First-principles data

Compound	Space group	Case	Method	Remark	Result	experiment
HfCu2Si2	I4/mmm	-	r²SCAN	-	density ρ 8.59 g/cc; ΔE vs. competing phases 19 meV per atom; cohesive energy (E_coh) 5.11 eV/atom; D(E_F) 0.20 per eV per atom	-
KTlSb2Te4	R-3m	-	r²SCAN+rVV10	-	magnetic moment 0.00 μ_B/atom	-
Li3Pd4Pb	I4/mmm	-	r²SCAN	-	magnetic moment 0.00 μ_B/atom	-
Ba7LaCoO	P-3m1	-	the learned potential PET-OMat, at its own relaxed structure and not DFT's	-	mean atomic volume of the MLFF-optimized structure 47.14 Å3/atom	-
CsAg(OH)2	C2	-	HSE	-	theoretical minimum vertical gap between the valence and conduction bands 4.21 eV	-
CaYRu2B4	Pmn21	-	r²SCAN	-	density ρ 6.28 g/cc; ΔE vs. competing phases 79 meV per atom; cohesive energy (E_coh) 5.93 eV/atom; D(E_F) 0.77 per eV per atom	-
cubic Laves phase YPt2	-	-	PBEsol with the coupling to phonons	-	Sommerfeld coefficient 5.52 mJ/(mol K²)	-
PbNb2O6	P-31m	-	PET-MAD-S 1.6 (machine-learned potential)	without LO-TO splitting	highest Γ-point phonon frequency 726 1/cm	-
NbP	P-6m2	-	vdW-DF-C09	-	near-Fermi-level density of states (DOS, window half-width ≈ 0.2 eV) 0.266 states/eV per atom; mean magnitude of the group velocity on the Fermi surface 3.141 10⁵ m/s	-
KCuS2	Cmcm	-	r²SCAN	-	density ρ 2.37 g/cc; ΔE vs. competing phases 64 meV per atom; cohesive energy (E_coh) 3.34 eV/atom	-
orthorhombic InS	-	-	HSE	-	theoretical minimum vertical gap between the valence and conduction bands 2.25 eV	smallest direct gap 2.58 eV (orthorhombic, single crystal, 10 K, optical absorption)
LuBi2O4I	P4/mmm	temperature: 300	Boltzmann equation in PET-MAD, on a structure that the potential relaxed and DFT didn't	-	directionally averaged lattice contribution to the thermal conductivity at 300 K (MLFF + BTE) 4.30 W/(m·K); lattice contribution to the thermal conductivity at 300 K, maximum over all directions (Boltzmann transport, machine-learnt potential) 6.17 W/(m·K); lattice thermal conductivity along the least conductive direction at 300 K (BTE, machine-learned potential) 0.55 W/(m·K); κ_L,max/κ_L,min at 300 K (MLIP, BTE) 11.12; direction-averaged LTC in the isotopically pure limit at 300 K (MLP-based phonon BTE) 4.30 W/(m·K); MLIP-BTE average phonon linewidth normalized by frequency at 300 K 3.7 %	-
BaCu2O2	I41/amd	-	r²SCAN+rVV10	-	density ρ 6.08 g/cc; ΔE vs. competing phases 7 meV per atom; cohesive energy (E_coh) 4.76 eV/atom	-
MgGaCl3	R-3	-	HSE	-	theoretical band gap 4.38 eV	-
sphalerite-type CdTe	-	-	MACE-MPA-0 (machine-learned potential)	-	energy difference ΔE with respect to the wurtzite phase 2.01 meV per atom	-
cubic GaAs	-	(111)-plane biaxial strain: -3%	GGA-PBE	-	V/N 22.6 Å3/atom	unstrained GaAs (F-43m): volume 22.59 Å³/atom (diffraction)
CdCl2-type ZnBr2	-	-	r²SCAN	-	magnetic moment 0.00 μ_B/atom	-
Ba2CaAl3Si3	P-31m	-	r²SCAN	-	density ρ 3.39 g/cc; ΔE vs. competing phases 21 meV per atom; cohesive energy (E_coh) 3.88 eV/atom; D(E_F) 0.46 per eV per atom	-
LaPdSbO6	P312	-	r²SCAN+rVV10	-	density ρ 6.25 g/cc; ΔE vs. competing phases -30 meV per atom; cohesive energy (E_coh) 5.13 eV/atom	-
rock-salt HfC	Fm-3m	-	GGA-PBE	-	V/N 12.6 Å3/atom	-
half-Heusler LiCdN	F-43m	-	GGA-PBEsol	-	v_L (polycrystal) 4.815 km/s; polycrystalline transverse sound velocity 2.240 km/s; Debye temperature (elastic) 323.9 K	-
Ca5La3As6	R3	-	r²SCAN	-	formation energy -1.49 eV/atom	-
Sc2Ni2Sn	P4/mbm	(100) surface, 10.5 Å film	LDA	-	near-Fermi-level density of states (DOS, window half-width ≈ 0.2 eV) 0.568 states/eV per atom	-
SrZnIn	P63/mmc	-	r²SCAN	-	shear elastic modulus 25 GPa; Young's modulus 61 GPa	-